Crystal, Symmetry, System, measured, Method, Volume per atom [Å3/atom]
MnFrP, No. 129, -, -, GGA-PBEsol, 32
PbZr₂O, No. 164, -, -, r²SCAN, 20
Ga₂MgSi₂, No. 139, -, -, GGA-PBEsol, 18
MnV₂P₃O₁₂, No. 15, -, -, r2SCAN+U, 12
InGaBAlP₄, No. 6, under uniaxial strain of -1.2% in the [001] direction, -, GGA-PBEsol, 19
Sn₂Cd₂S₃Se, No. 160, -, -, MS-PBEl, 23
Ni3Pd5, Im-3m, -, -, r²SCAN, 14
NiCo₂HfSi₅, No. 156, -, -, GFN1-xTB (tight binding), 15
Hg₅TeS₄, No. 156, -, -, r2SCAN+rVV10, 27
Y3Ga3V2O12, C2/c, -, -, r2SCAN+U, 12
Pt₆NpB₂, No. 191, -, -, r²SCAN, 17
TaCu₂LiS₄, No. 111, -, -, SevenNet-0 (machine-learned potential), 23
Ga₂Ca₃Si₃O₁₂, No. 230, -, volume 10.85 Å³/atom (diffraction), r²SCAN, 11
Zn₂PdSc, No. 225, -, -, r²SCAN, 15
GaZrSe, P4/nmm, -, -, r²SCAN, 19
AuLa, No. 62, -, -, BLYP, 30
FeNiPtCu, I-4m2, -, -, r²SCAN, 12
Al₅IrMg, No. 123, -, -, r²SCAN, 17
PtNbSi, No. 129, -, PtNbSi (Pnma): volume 15.00 Å³/atom (diffraction), GGA-PBEsol, 15
Pd₀.₅Mn₀.₅NiAs, No. 189, randomly substituted solid solution, -, r²SCAN, 14
Y₄Ge₅Si₂, No. 10, -, -, r²SCAN, 21
MgAl2O4 spinel, Fd-3m, -1% biaxial strain in the (110) plane, unstrained MgAl2O4 (Fd-3m): volume 9.42 Å³/atom (diffraction), rigid-ion Morse (force field), 9
K2Mg2Ge2O7, P-31m, -, -, r²SCAN, 12
InAu₆Mn, No. 123, -, -, r²SCAN, 18
Cd₃ZnSb₈, No. 1, -, -, HSE, 35
Sn₂PdSc, No. 129, -, -, r²SCAN, 21
Mo₂WZrSi₈, No. 123, -, -, PET-OMat-S (machine-learned potential), 14
Al₃AsSb₂, No. 156, under 2 GPa, -, optB86b-vdW, 27
GaAuSc₄C₂, No. 187, -, -, r²SCAN, 17
InAgSeS, No. 24, -, -, r2SCAN+rVV10, 26
CuNi₄La₂Si₃, No. 115, -, -, r²SCAN, 16
CdY₅, No. 123, -, -, PET-MAD-S 1.6 (machine-learned potential), 31